Computed values

When ZrPdSb in Pnma is calculated with DFT (r2SCAN), the magnetic moment is 0.00 μB per atom. When FeN (iron mononitride) in Pmmn is calculated with DFT (r2SCAN), the electron mass (along c) is 2.1 m_e, the electron mass (along b) is 3.0 m_e and the electron mass (along a) is 3.8 m_e. As measured, unstrained PbSnO3 (Fd-3m) has a band gap of 2.8 eV (powder, UV-vis diffuse reflectance). We ran DFT (r2SCAN) on PbSnO3 (lead metastannate) in I4/mcm (+1.5% (001) biaxial strain, out-of-plane dimension fixed) and found that its calculated smallest direct gap is 2.338 eV. We ran DFT (r2SCAN) on PdAu3Ga3 in C2/m and found that its calculated band gap with spin-orbit coupling is 0.00 eV. When LaRh2SnP in P4/nmm is calculated with DFT (r2SCAN), the volume is 19.6 Å³ per atom. We ran DFT (r2SCAN) on Cu7Ag3 in P4/mmm and found that its formation energy is 0.05 eV per atom. When Ba4PbO5 in I4 is calculated with hybrid DFT (HSE06), the calculated band gap is 3.37 eV. When the Al(Zn) defect in MgZn2Te3 in Cc (4a position with (x, y, z) = (0.0, 0.42, -0.0)) is calculated with DD-RSH-CAM, the transition level above valence band (+1/-1) is 2.57 eV and the transition level below conduction band (+1/-1) is 0.56 eV. We ran r2SCAN+rVV10 on a-Si13Se87 (at.%) (remark: a learned potential made the glass) and found that its mean Born charge (Se) is -0.34 e and its mean Born charge (Si) is 2.27 e. We ran DFT (r2SCAN) on La4O5Te in P-3m1 and found that its density is 6.56 g/cm³, its energy above competing phases is 72 meV/atom and its cohesive energy is 6.64 eV/atom. We ran r2SCAN+U on GdVO3 in P-1 and found that its log moment slope with log volume is 0.07 and its hydrostatic bulk modulus is 159 GPa. When Li2SrI4 in C2/m is calculated with r2SCAN+rVV10 shifted to the HSE06 gap, the refractive index at long wavelengths is 1.84, the electronic permittivity is 3.40, the refractive index at 589 nm is 1.89, the birefringence at long wavelengths is 0.022, the birefringence at 589 nm is 0.024 and the Abbe number is 26. We ran r2SCAN+rVV10 with HSE06 band edges on the cubic CaO (100)/cubic AlP (100) heterojunction and found that its valence offset (film less substrate) is -2.41 eV and its conduction offset (film less substrate) is 0.635 eV. When LiHfAl6 in P4/mmm is calculated with DFT (r2SCAN), the states at Fermi level with spin-orbit coupling is 0.33 per eV per atom and the cohesive energy with spin-orbit coupling is 3.90 eV/atom. We ran hybrid DFT (HSE06) on C6H4Br2 in P21/c and found that its calculated band gap is 4.76 eV. When orthorhombic AlInN2 (010) [wurtzite (10-10)] on a rhombohedral Al2O3 (01-12) substrate is calculated with r2SCAN+rVV10, the work of separation is 1.27 J/m², the shortest distance across is 2.02 Å and the interface dipole is -0.457 eV. We ran hybrid DFT (HSE06) on the v(F) defect in Cs2LiAl3F12 in R-3m (Wyckoff position 18h (0.14, 0.86, 0.93)) and found that its transition level above valence band (+1/0) is 7.47 eV, its transition level below conduction band (+1/0) is 2.15 eV, its transition level above valence band (0/-1) is 8.25 eV and its transition level below conduction band (0/-1) is 1.36 eV. When In3O4 in Fd-3m is calculated with r2SCAN, with independent particles, the film's extinction coefficient k at 248 nm is 0.67 and the film's refractive index n at 248 nm is 2.00. We ran r2SCAN+rVV10 on a-B44C56 (at.%, ρ = 2.977 g/cm³) (remark: a learned potential made the glass; the glass is under strong stress) and found that its harmonic heat capacity (100 K) is 0.101 J/(g K), its harmonic heat capacity (150 K) is 0.262 J/(g K), its harmonic heat capacity (200 K) is 0.457 J/(g K), its harmonic heat capacity (250 K) is 0.659 J/(g K), its harmonic heat capacity (300 K) is 0.851 J/(g K) and its harmonic heat capacity (400 K) is 1.18 J/(g K). We ran RPBE on the (110) facet of Fe5Al4 in I4/mmm and found that its adsorption energy of H by RPBE is 0.00 eV, its adsorption energy of S by RPBE is -1.62 eV and its adsorption energy of H less that of S by RPBE is 1.61 eV. We ran DFT (r2SCAN) on Zr6RuAl2 in P-62m and found that its field gradient Vzz (Ru) is 14.4 ×10²¹ V/m², its field gradient's asymmetry (Ru) is 0.00, its quadrupole coupling size (Ru) is 160 MHz, its highest NQR line (Ru) is 48.1 MHz, its field gradient Vzz (Al) is 3.28 ×10²¹ V/m² and its field gradient's asymmetry (Al) is 0.00. When NiRh4Zn2Ge in P4/mmm is calculated with r2SCAN + spin-orbit coupling, the orbital moments (spins along c, Ni) is 0.087 μB and the orbital moments (spins along a, Ni) is 0.097 μB. We ran DFT (r2SCAN) on the (S(N)–v(Al)) defect complex in w-aluminum nitride (remark: S_N–v_Al can rearrange into a lower defect) and found that its transition level above valence band (+1/0) is 1.07 eV, its transition level above valence band (0/-1) is 1.50 eV and its transition level above valence band (-1/-2) is 1.97 eV. We ran DFT (r2SCAN) on Ca5V3O12F (calcium fluorovanadate) in P-1 (temp. 300 K) and found that its lattice thermal conductivity (a) is 1.2 W/(m K), its lattice thermal conductivity (b) is 1.1 W/(m K) and its lattice thermal conductivity (c) is 1.2 W/(m K). When PdAu4Ag3 in I4/mmm (+2.4% biaxial strain in the (001) plane) is calculated with DFT (r2SCAN), the strain normal to the (001) plane is -3.805 %. We ran r2SCAN+rVV10 on Rb3CuMg2Cl9 in C2/m and found that its volume is 24.1 Å³ per atom. We ran DFT (r2SCAN) on the O(N) defect in NbO-type tungsten mononitride (1 of 12 replaced) and found that its lattice constant a is 4.102 Å, its mean distance from the doped site to its 4 nearest neighbours is 2.116 Å and its change in volume per atom is 0.085 %. When MnCo2ZnC in P4/mmm is calculated with DFT (r2SCAN), the density is 7.52 g/cm³. We ran EAM (force field) on Fe2Pd5 in C2/c (under uniaxial strain of -0.8% in the [010] direction) and found that its volume is 14.0 Å³ per atom. When V4Mo4Cr in I4/mmm is calculated with DFT (r2SCAN), the elastic constant (C11) is 386 GPa, the elastic constant (C12) is 125 GPa, the elastic constant (C13) is 124 GPa, the elastic constant (C33) is 382 GPa, the elastic constant (C44) is 68.7 GPa and the elastic constant (C66) is 67.8 GPa. We ran DFT (r2SCAN) on Y2Au3Zn2 in Cmcm and found that its nearest neighbours (Au–Zn) is 2.57 Å and its nearest neighbours (Y–Au) is 2.99 Å. When Y2FeAuC in P4/mmm is calculated with DFT (r2SCAN), the field gradient Vzz (Y) is -16.1 ×10²¹ V/m², the field gradient's asymmetry (Y) is 0.15, the field gradient Vzz (Fe) is -12.6 ×10²¹ V/m², the field gradient's asymmetry (Fe) is 0.00, the field gradient Vzz (C) is -2.13 ×10²¹ V/m² and the field gradient's asymmetry (C) is 0.00.